- monoclinic Ba2FeO4 [P21/c, #14], u: 10.0, double counting: following, kelvin: 600: PBEsol+DMFT at 600 K with U = 10 eV, paramagnetic paramagnet's gap by DMFT 0.9 eV, paramagnet's largest lasting local moment along one axis by DMFT 3.8 μB, largest instantaneous local moment along one axis by DMFT 3.90 μB
- tetragonal PbSrZr2O6 [P4/mmm, #123]: DFT (PBEsol) formation energy -2.9 eV/atom
- orthorhombic NaAlBr4 [Cmcm, #63]: r2SCAN+rVV10 density 3.17 g/cm³, energy above competing phases 33 meV/atom, cohesive energy 3.23 eV/atom
- rhombohedral CdSnS2 [R3m, #160], on the lattice of CdZnS2: PET-MAD-S 1.6 (machine-learned potential) (remark: without LO-TO splitting) highest zone-center phonon 298 cm-1
- triclinic Sb6O11 [P1, #1]: r2SCAN+D3 magnetic moment 0.0 μB/atom
- monoclinic Li8B2N4(CN2) [C2/m, #12]: r2SCAN+rVV10 density 1.76 g/cm³, energy above competing phases 30 meV/atom, cohesive energy 4.54 eV/atom
- Ag3Ni2O4 [P63/mmc]: r2SCAN meta-GGA density 8.03 g/cm³, energy above competing phases 24 meV/atom, cohesive energy 3.95 eV/atom, states at Fermi level 0.43 per eV per atom
- cubic KTaO3 [Pm-3m, #221]: HSE06 hybrid DFT computed band gap 3.6 eV [expt.: band gap 3.6 eV (powder, diffuse reflectance absorption spectroscopy)]